Simulation summary

At the DFT-PBEsol level, TiVRu₂Si₄ (P4/mmm) (on the lattice of TiVNi2Si4) shows a lowest zone-center optical phonon frequency (negative if imaginary) of 95.65 cm⁻¹.

At the DFT-r2SCAN level, the TiSn₂O₄ (110) surface (P4₂/mbc) (outermost layer Sn, subsurface O) shows a direction-averaged surface stress (tensile positive) of 0.1 N/m.

At the DFT-r2SCAN level, Ti₂Ni₂₁B₆ (Fm3̄m) shows an enthalpy of formation of -0.36 eV atom⁻¹.

At the DFT-r2SCAN level, β-AgVO₃ (Cm) shows an elastic tensor component C11 of 87.1 GPa, an elastic tensor component C12 of 74.9 GPa, an elastic tensor component C13 of 61.7 GPa, an elastic tensor component C22 of 245 GPa, an elastic tensor component C23 of 97.3 GPa and an elastic tensor component C33 of 111 GPa.

According to r2SCAN+rVV10, amorphous Ti75La25 oxide (remark: a learned potential made the glass) has a Cahill–Pohl κ_min at room temperature of 1.0 W m-1 K-1, a κ_min (Cahill-Pohl, high-T limit) of 1.2 W m-1 K-1, a longitudinal sound velocity of 5.52 km s⁻¹ and a shear wave velocity of 2.83 km s⁻¹.

At the DFT-r2SCAN level, Y₄Co (Fdd2) (remark: the magnetic order is undecided) shows a total magnetic moment per atom of 0.17 Bohr magnetons per atom.

According to r2SCAN with HSE06 band edges, a Sc_{Si} center in sinoite (Si₂ON₂) (in the growth that favours it most) (remark: further charges may be stable) has an E_f(q = 0, EF = E_VBM) of 4.40 eV, an E_f(q = -1, EF = E_VBM) of 5.79 eV and an E_f(q = -2, EF = E_VBM) of 12.59 eV.

According to DFT-r2SCAN, GdMg₂ (Fd3̄m) has a B0 of 42 GPa.

At the r2SCAN+rVV10 with HSE06 band edges level, fluorite ThO₂(110) on top of orthorhombic LiC(011) shows a valence band offset ΔEv (positive if lower in LiC) of -0.164 eV and a conduction band offset ΔEc (positive if lower in LiC) of 1.22 eV.

In experiments on In2S3 (I41/amd), the bulk modulus is 63 GPa (powder, high-pressure X-ray diffraction). In experiments on In2S3 (spinel, Fd-3m), the pressure slope of the gap is 76 meV/GPa (298 K, indirect gap, optical absorption). According to r2SCAN+rVV10, In₂S₃ (P6₁) has a first-order pressure coefficient of the electronic gap of -15.9 meV/GPa, a calculated dE_g/d ln V of 0.45 eV, a calculated logarithmic volume derivative of the minimum direct bandgap of 0.45 eV and a modulus of hydrostatic compression of 28.4 GPa.

At the GW (G0W0@r2SCAN) level, NaMgIrH₆ (F4̄3m) (start: r²SCAN) shows a calculated E_gap of 5.68 eV.

According to r2SCAN+U, MnTaVO6 (P-31c) has a V/N of 11.1 Å^3/atom.

At the DFT-r2SCAN level, Pd2AgZn3 (P4/mmm) shows a Drude plasma frequency of 7.37 eV, an rms electron group velocity at EF of 10.5 ×10⁵ m/s, a bulk resistivity × electron mean free path of 10.1 ×10⁻¹⁶ Ω m², a minimum plasma frequency of 6.90 eV, a largest principal plasma frequency of 8.23 eV and a ρ × λ (best axis) of 9.04 ×10⁻¹⁶ Ω m².

According to DFT (LDA), CaMgSe₂ (R3̄m) has an enthalpy of formation of -1.69 eV atom⁻¹.

According to DFT-r2SCAN, calcite-type GaBO₃ (R3̄c) has a maximum directional lattice thermal conductivity at room temperature from the Boltzmann transport equation with r2SCAN of 17.51 W m-1 K-1 and a relative increase in r²SCAN κ_lat at room temperature on removing phonon-isotope scattering of 1.98 %.

At the DFT-r2SCAN level, NbCo₃NiAg (R3m) shows a D(E) averaged from about 0.4 eV below to about 0.4 eV above EF of 0.809 states/eV per atom, a spin polarization near the Fermi level of -36.20 % and a maximum atom-resolved spin moment of 1.657 μ_B.

According to DFT-r2SCAN, CsSb(PO4)2 (P-3) (at 300 K) has a median group velocity of heat-carrying phonons along the direction of lowest thermal conductivity of 1.4 km s⁻¹ and a median phonon lifetime (heat-carrying modes, minimum-κ direction) of 9.2 ps.

According to r2SCAN+rVV10, rhombohedral BaSiF₆(112̄0) deposited on cubic MnO(100) has a work of interfacial separation of 0.39 J m⁻², a minimum interfacial distance of 2.34 Å and a dipole-induced potential shift at the interface of 0.00 eV.

According to DFT-HSE06, Sr₃TiNb₄O₁₅ (Pc) has a calculated E_gap of 3.65 eV.

At the r2SCAN with spin–orbit coupling level, holes in Sc₄Ti₃O₁₂ (P1) shows a Seebeck coefficient S at room temperature and doping concentration 1e+18 cm⁻³ of 711 μV/K, a Seebeck coefficient S at room temperature and doping concentration 1e+19 cm⁻³ of 513 μV/K, a Seebeck coefficient S at room temperature and doping concentration 1e+20 cm⁻³ of 322 μV/K and a Seebeck coefficient S at room temperature and doping concentration 1e+21 cm⁻³ of 153 μV/K.

According to r2SCAN+rVV10, BiRuTaO₇ (P1) has a maximum atomic magnetic moment μ_max of 1.29 μ_B, a magnetization of 0.02 T, an absolute spin polarisation at the Fermi level of 64 % and an energy of the lowest non-ferromagnetic order relative to the ferromagnetic state of -127 meV per magnetic atom.

According to DFT-r2SCAN, Sr₂Ag₃Al₅ (Ibam) has a worst-axis resistivity scaling figure of merit ρ0 × λ of 18.9 ×10⁻¹⁶ Ω m².

According to DFT-r2SCAN, Ti₂V₃Mo₄ (P3̄m1) has a Ti 3d orbital occupancy per atom of 2.9, a barycentre of the filled part of the Ti 3d band referenced to the Fermi energy of -1.58 eV, a V 3d orbital occupancy per atom of 3.9, a barycentre of the filled part of the V 3d band referenced to the Fermi energy of -1.44 eV, a Mo 4d orbital occupancy per atom of 5.4 and a barycentre of the filled part of the Mo 4d band referenced to the Fermi energy of -2.02 eV.

At the DFT-r2SCAN level, Hf₂CrCo₃ (R3̄m) shows a magnetization of 0.73 T and a spin polarization of the density of states at the Fermi level of 6 %.